With DFT-r2SCAN, we obtain for trigonal PdGeF<sub>6</sub> (P-31c) a vibrational entropy (50 K) of 13.6 J/(mol K), a vibrational entropy (100 K) of 47.2 J/(mol K), a vibrational entropy (200 K) of 118.4 J/(mol K), a vibrational entropy (298 K) of 177.6 J/(mol K), a vibrational entropy (600 K) of 300.8 J/(mol K) and a vibrational entropy (1000 K) of 399.2 J/(mol K).

Calculations on orthorhombic YNi<sub>4</sub>Si (Cmmm) with DFT-r2SCAN yield a vibrational entropy (50 K) of 10.2 J/(mol K), a vibrational entropy (100 K) of 46.8 J/(mol K), a vibrational entropy (200 K) of 118.8 J/(mol K), a vibrational entropy (298 K) of 171.0 J/(mol K), a vibrational entropy (600 K) of 270.6 J/(mol K) and a vibrational entropy (1000 K) of 346.2 J/(mol K).

With DFT-r2SCAN, we obtain for Cs2U2O7 (C2/m) a vibrational entropy (50 K) of 55 J/(mol K), a vibrational entropy (100 K) of 130 J/(mol K), a vibrational entropy (200 K) of 248 J/(mol K), a vibrational entropy (298 K) of 333 J/(mol K), a vibrational entropy (600 K) of 506 J/(mol K) and a vibrational entropy (1000 K) of 641 J/(mol K). In the lab, it shows a standard entropy of 327.75 J/(mol K) (298.15 K, adiabatic calorimetry).

With DFT-r2SCAN, we obtain for beta-La2WO6 (P212121) a vibrational entropy (50 K) of 20.7 J/(mol K), a vibrational entropy (100 K) of 61.2 J/(mol K), a vibrational entropy (200 K) of 141.3 J/(mol K), a vibrational entropy (298 K) of 206.1 J/(mol K), a vibrational entropy (600 K) of 342.9 J/(mol K) and a vibrational entropy (1000 K) of 452.7 J/(mol K). In the lab, La2WO6 (phase not stated) shows a standard entropy of 192 J/(mol K).

With DFT-r2SCAN, we obtain for monoclinic YScW<sub>2</sub>N<sub>6</sub> (C2/c) a vibrational entropy (50 K) of 14 J/(mol K), a vibrational entropy (100 K) of 50 J/(mol K), a vibrational entropy (200 K) of 128 J/(mol K), a vibrational entropy (298 K) of 194 J/(mol K), a vibrational entropy (600 K) of 338 J/(mol K) and a vibrational entropy (1000 K) of 457 J/(mol K).

With r2SCAN+rVV10, we obtain for monoclinic Sn<sub>2</sub>P<sub>2</sub>S<sub>6</sub> (Pc) a vibrational entropy (50 K) of 47 J/(mol K), a vibrational entropy (100 K) of 118 J/(mol K), a vibrational entropy (200 K) of 231 J/(mol K), a vibrational entropy (298 K) of 313 J/(mol K), a vibrational entropy (600 K) of 474 J/(mol K) and a vibrational entropy (1000 K) of 598 J/(mol K).

Calculations on Rb2SrV4O12 (P4/nbm) with DFT-r2SCAN yield a vibrational entropy (50 K) of 68 J/(mol K), a vibrational entropy (100 K) of 175 J/(mol K), a vibrational entropy (200 K) of 352 J/(mol K), a vibrational entropy (298 K) of 483 J/(mol K), a vibrational entropy (600 K) of 762 J/(mol K) and a vibrational entropy (1000 K) of 988 J/(mol K).

Calculations on orthorhombic BaEr<sub>2</sub>NiO<sub>5</sub> (Immm) with r2SCAN+U yield a vibrational entropy (50 K) of 18.9 J/(mol K), a vibrational entropy (100 K) of 65.7 J/(mol K), a vibrational entropy (200 K) of 154.8 J/(mol K), a vibrational entropy (298 K) of 224.1 J/(mol K), a vibrational entropy (600 K) of 366.3 J/(mol K) and a vibrational entropy (1000 K) of 477.0 J/(mol K).

Calculations on tetragonal LaVO<sub>4</sub> (P4/nbm) with DFT-r2SCAN yield a vibrational entropy (50 K) of 7.8 J/(mol K), a vibrational entropy (100 K) of 31.8 J/(mol K), a vibrational entropy (200 K) of 81.6 J/(mol K), a vibrational entropy (298 K) of 122.4 J/(mol K), a vibrational entropy (600 K) of 211.2 J/(mol K) and a vibrational entropy (1000 K) of 283.8 J/(mol K).

With DFT-r2SCAN, we obtain for MgCdZn2O4 (I-42m) a vibrational entropy (50 K) of 16.0 J/(mol K), a vibrational entropy (100 K) of 50.4 J/(mol K), a vibrational entropy (200 K) of 118.4 J/(mol K), a vibrational entropy (298 K) of 176.0 J/(mol K), a vibrational entropy (600 K) of 298.4 J/(mol K) and a vibrational entropy (1000 K) of 396.0 J/(mol K).

Calculations on beta-Ga<sub>2</sub>O<sub>3</sub> (C2/m) with DFT-r2SCAN yield a vibrational entropy (50 K) of 3.5 J/(mol K), a vibrational entropy (100 K) of 17.5 J/(mol K), a vibrational entropy (200 K) of 53.0 J/(mol K), a vibrational entropy (298 K) of 85.0 J/(mol K), a vibrational entropy (600 K) of 158.0 J/(mol K) and a vibrational entropy (1000 K) of 218.0 J/(mol K). As measured, it has a standard entropy of 85 J/(mol K) (298.15 K, evaluated compilation).

Calculations on tetragonal Ag<sub>3</sub>Hg<sub>2</sub>In<sub>3</sub>Te<sub>8</sub> (P-4) with r2SCAN+rVV10 yield a vibrational entropy (50 K) of 194 J/(mol K), a vibrational entropy (100 K) of 387 J/(mol K), a vibrational entropy (200 K) of 635 J/(mol K), a vibrational entropy (298 K) of 789 J/(mol K), a vibrational entropy (600 K) of 1066 J/(mol K) and a vibrational entropy (1000 K) of 1269 J/(mol K).

With DFT-r2SCAN, we obtain for Hf7ZrO16 (P1) a vibrational entropy (50 K) of 26 J/(mol K), a vibrational entropy (100 K) of 103 J/(mol K), a vibrational entropy (200 K) of 286 J/(mol K), a vibrational entropy (298 K) of 446 J/(mol K), a vibrational entropy (600 K) of 802 J/(mol K) and a vibrational entropy (1000 K) of 1094 J/(mol K).

Calculations on monoclinic Cs<sub>2</sub>La<sub>2</sub>PaSe<sub>6</sub> (C2/m) with r2SCAN+rVV10 yield a vibrational entropy (50 K) of 92 J/(mol K), a vibrational entropy (100 K) of 220 J/(mol K), a vibrational entropy (200 K) of 389 J/(mol K), a vibrational entropy (298 K) of 495 J/(mol K), a vibrational entropy (600 K) of 684 J/(mol K) and a vibrational entropy (1000 K) of 824 J/(mol K).

With r2SCAN+rVV10, we obtain for orthorhombic ordered Mg<sub>0.5</sub>Hg<sub>0.5</sub>Te (Pmn2<sub>1</sub>) a vibrational entropy (50 K) of 23.6 J/(mol K), a vibrational entropy (100 K) of 45.2 J/(mol K), a vibrational entropy (200 K) of 74.4 J/(mol K), a vibrational entropy (298 K) of 93.2 J/(mol K), a vibrational entropy (600 K) of 127.4 J/(mol K) and a vibrational entropy (1000 K) of 152.6 J/(mol K).

With DFT-r2SCAN, we obtain for the terbium palladium germanide TbPd2Ge2 (I4/mmm) a vibrational entropy (50 K) of 29.0 J/(mol K), a vibrational entropy (100 K) of 78.5 J/(mol K), a vibrational entropy (200 K) of 151.0 J/(mol K), a vibrational entropy (298 K) of 197.5 J/(mol K), a vibrational entropy (600 K) of 283.0 J/(mol K) and a vibrational entropy (1000 K) of 346.0 J/(mol K).